- RbCu4F8 in C2/m: r²SCAN+U formation energy -1.9 eV/atom
- Heusler Co2FeGa: PET-OMat-S (machine-learned potential) formation energy -0.2 eV/atom; vs experimental value: formation enthalpy = -103 kJ/mol (at 298 K, by direct synthesis calorimetry)
- Ba5La in #8: r2SCAN formation energy 0.0 eV/atom
- Al2Ga5Zn4 in #71: r2SCAN formation energy 0.1 eV/atom
- LiTe4V3 in #194: r²SCAN+rVV10 formation energy -0.7 eV/atom
- CdLa3Sn2Zn in #44: PBEsol formation energy -0.6 eV/atom
- V5Ge in P-3c1: r2SCAN formation energy -0.3 eV/atom
- ordered Zr3Al0.5Ga0.5N in #38: LDA (remark: doubtful: it includes the strain energy of another functional's geometry) formation energy -1.3 eV/atom
- C3Mo4N3Ta2 in #156: HSE06 formation energy -0.4 eV/atom
- Au2In2Sn3 in #139: revTPSS (remark: doubtful: it includes the strain energy of another functional's geometry) formation energy -0.1 eV/atom
- MgTe in F-43m: HSE06+D3 formation energy -1.0 eV/atom; vs experimental value: MgTe (wurtzite (B4), P63mc): formation enthalpy = -1.08 eV/atom (298 K)
- Fr2H2Po in #15: r²SCAN+rVV10 formation energy -0.6 eV/atom
- potassium hexafluoroyttrate (K3YF6) in #14: BEEF-vdW formation energy -3.5 eV/atom
- Cu2O11Ta4 in #15: r²SCAN+U formation energy -2.7 eV/atom
- CaN2Zr in #129: PET-OMat-S (machine-learned potential) formation energy -1.4 eV/atom
- B4IrW in #187: r2SCAN formation energy -0.2 eV/atom